Simulation summary

Ag2AsMnSe4 in I-4, tetragonal was studied in r²SCAN+rVV10, where its EFG tensor eigenvalue Vzz for Mn equals 0.06 ×10²¹ V/m², its electric field gradient asymmetry η at the manganese nucleus equals 0.00, its absolute value of eQV_zz/h at the manganese nucleus equals 0.489 MHz, its maximum manganese nuclear quadrupole resonance (NQR) frequency equals 0.147 MHz, its EFG tensor eigenvalue Vzz for As equals -0.29 ×10²¹ V/m² and its electric field gradient asymmetry η at the arsenic nucleus equals 0.00. Within r²SCAN+rVV10, As3CuLi2Sr3 in Cmcm, orthorhombic is found to have a computed band gap of 1.06 eV. Within HSE06+D3(BJ), C10H4N4S4 in P21/c (remark: doubtful: it includes the strain energy of another functional's geometry) is found to have a formation enthalpy of 0.11 eV/atom. BaTeSe in Cc was studied in r²SCAN+rVV10, where its convex hull distance ΔE_hull equals 100 meV/atom, its cohesive energy (E_coh) equals 3.97 eV/atom, its crystallographic density Dx equals 5.17 g cm⁻³ and its heat of formation with spin-orbit effects included equals -1.494 eV/atom. Negative charge carriers (e⁻) in monoclinic O3W in P2_1/c, monoclinic was studied in r²SCAN + spin-orbit coupling, where its Seebeck coefficient (1e+18 cm⁻³ doping, 900 K) equals -651 μV/K, its Seebeck coefficient (1e+19 cm⁻³ doping, 900 K) equals -452 μV/K, its Seebeck coefficient (1e+20 cm⁻³ doping, 900 K) equals -256 μV/K and its Seebeck coefficient (1e+21 cm⁻³ doping, 900 K) equals -87 μV/K. Al3La4Ni in Pmm2, orthorhombic was studied in r²SCAN, where its lowest optical-branch frequency at the BZ center (negative for an imaginary mode) equals -27.43 cm⁻¹. Within r²SCAN with HSE06 band edges, a Tm-on-U antisite defect in O12Tm6U in R-3, rhombohedral (remark: further charges may be stable) is found to have an emission linewidth at 300 K for electron capture by the -2 charge state of 0.60 eV. IrPd8Pt2 in C2/m, monoclinic was studied in r²SCAN, where its Ir spin moment magnitude (with SOC) equals 0.41 Bohr magnetons, its Pd spin moment magnitude (with SOC) equals 0.13 Bohr magnetons, its Pt spin moment magnitude (with SOC) equals 0.14 Bohr magnetons and its total ms (with SOC) equals 1.63 μB per formula unit. Within HSE06, Zn-site Al in GaInO4Zn in R3m, rhombohedral (remark: further charges may be stable) is found to have an E(+1/0) - E_VBM of 3.00 eV and an E_CBM - E(+1/0) of 0.03 eV. A neutral Sb monovacancy (site 4 of 4) in Al5In2Sb7 in I-4m2, tetragonal (28-atom supercell, elemental reference states) was studied in SOGGA, where its ΔEf equals 2.71 eV. Within r²SCAN, C2NbTa2 in C2/c, monoclinic is found to have an imaginary part of the interband dielectric function at 3 eV of 15 and an imaginary part of the interband dielectric function at 5 eV of 12. AlBa4Ca8Pb3 in Cm, monoclinic was studied in r²SCAN, where its average DOS within approximately ±0.4 eV of the Fermi level equals 0.641 states/eV per atom and its enthalpy of mixing ΔH_mix from the Cmcm end members BaCa2Al and BaCa2Pb equals 0.385 meV/atom. LuAgSSe in R-3m was studied in PBEsol, where its static εr equals 21.7. Within r²SCAN with HSE06 band edges, a native O interstitial in O3-NaO2Rh (at the allowed chemical potentials that minimize its formation energy) (remark: further charges may be stable) is found to have a defect formation energy of the 0 charge state for EF at the valence band edge of 2.69 eV, a defect formation energy of the -1 charge state for EF at the valence band edge of 5.70 eV and a defect formation energy of the -2 charge state for EF at the valence band edge of 8.94 eV. a (010)-oriented AlInO4Zn surface in Cmcm, orthorhombic (terminated by 2 O, with Zn beneath, from the bulk band edges) was studied in HSE06, where its CBM depth below vacuum equals 5.37 eV. AlGaMgTe4 in I-4, tetragonal was studied in r²SCAN and r²SCAN+rVV10, where its high-frequency relative permittivity equals 7.08, its vibrational part of the static dielectric constant equals 2.41, its index of refraction equals 2.66, its birefringence magnitude equals 0.057, its R (below Eg) equals 0.206 and its electronic polarizability equals 35.8 Å³ per formula unit. Within r²SCAN, a (10-12)-oriented dhcp La surface in P6_3/mmc, hexagonal (La-terminated, with 2 La beneath) is found to have a work function φ of 2.89 eV. When La (α, hexagonal, P63/mmc) is measured, the work function is 3.5 eV. CrTi2 in I4/mmm, tetragonal was studied in r²SCAN, where its real relative permittivity (n² − k²) at 633 nm equals 3.9 and its ε″(633 nm) equals 24. Within HSE06, AuCl3 in P2_1/c, monoclinic is found to have a volume per atom of 33.5 Å³/atom. When it is measured, the volume is 26.81 Å³/atom (diffraction). Within r²SCAN, VCo2Ga3 in P4/mmm is found to have an imaginary part of the interband dielectric function at 0.5 eV of 27, an imaginary part of the interband dielectric function at 0.75 eV of 31, an imaginary part of the interband dielectric function at 1 eV of 39, an imaginary part of the interband dielectric function at 1.25 eV of 43, an imaginary part of the interband dielectric function at 1.5 eV of 34 and an imaginary part of the interband dielectric function at 2 eV of 24. B3 HfN was studied in r²SCAN, where its computed band gap equals 0.00 eV. As measured, HfN (Fm-3m) has a band gap of 0 eV (a metal, no gap). Within r²SCAN+D3(BJ), ordered PtS1.5Te0.5 in C2/m, monoclinic is found to have a volume per atom of 21.2 Å³/atom. Pr(NH2SO3)3·2H2O in P-1 was studied in r²SCAN+rVV10 shifted to the HSE06 gap (remark: 4f levels left out), where its direct absorption edge (α = 1 μm⁻¹) equals 7.48 eV, its computed absorption onset energy minus bandgap equals 0.06 eV, its direct absorption edge (α = 10 μm⁻¹) equals 7.73 eV, its absorption coefficient at 589 nm from direct transitions equals 0.00 per μm and its maximum theoretical PV efficiency for a 0.5-micrometer-thick absorber (direct absorption only) equals 0.0 %. an Al(110) (Fm-3m) contact on Ba2BiSbO6(11-20) (R-3) was studied in r²SCAN+rVV10 with HSE06 band edges (remark: this method failed a lab check: a barrier's change between two metals on one substrate), where its Schottky barrier to the conduction band equals 0.684 eV and its Schottky barrier to the valence band equals 2.02 eV. O3SeSr in P2_1/m, monoclinic was studied in GW (G0W0 from r²SCAN), where its computed band gap equals 6.44 eV. Ce2CrSe6Tl3 in C2/m, monoclinic was studied in r²SCAN+rVV10, where its formation enthalpy equals -1.23 eV/atom. Within SCAN+rVV10, HT-TiPtGe in Pnma (remark: doubtful: it includes the strain energy of another functional's geometry) is found to have a formation enthalpy of -1.02 eV/atom. Within r²SCAN, a neutral Cu vacancy in LuCuO3 in Pnma (Cu-rich) is found to have a ΔEf of 4.16 eV. Within r²SCAN+rVV10, NaGaSeS in Cc is found to have a me* of 0.28 m_e. Within r²SCAN+D3(BJ), CSe2 in P42/mnm (at 2 GPa) (remark: without LO-TO splitting) is found to have a top zone-centre optical mode of 1302 cm⁻¹. Within HSE06 + spin-orbit coupling, hole-type charge carriers in monoclinic H2O4PRb in P2_1/m, monoclinic (remark: The holes are so heavy that they may hop rather than move in bands, which the calculation assumes) is found to have a maximum power factor per unit relaxation time (PF/τ) at 300 K of 8.3 ×10¹⁰ W/(m K² s), a maximum power factor per unit relaxation time (PF/τ) at 600 K of 13 ×10¹⁰ W/(m K² s) and a maximum power factor per unit relaxation time (PF/τ) at 900 K of 14 ×10¹⁰ W/(m K² s). Al2Ga2Sn in P4/mbm, tetragonal was studied in r²SCAN, where its volume per atom equals 19.1 Å³/atom.